First-principles data

According to r²SCAN+rVV10, Hg2Zn2(SO4)3 [C2/c, #15] (NM calculation) has an average volume per atom of 13.7 Å³ per atom.
According to DFT-PBEsol, TaAs2 [I4/mmm, #139] has an average volume per atom of 16.3 Å³ per atom.
At the PBE+D3 level, fluorite-type SrCl2 shows an average volume per atom of 28.5 Å³ per atom. Measurements on SrCl2 (Fm-3m) find a volume of 28.23 Å³/atom (diffraction).
At the Stillinger-Weber (force field) level, CdTe ((001) in-plane biaxial strain of +1.2%) shows an average volume per atom of 34.9 Å³ per atom. In the lab, unstrained CdTe (F-43m) shows a volume of 34.01 Å³/atom (diffraction).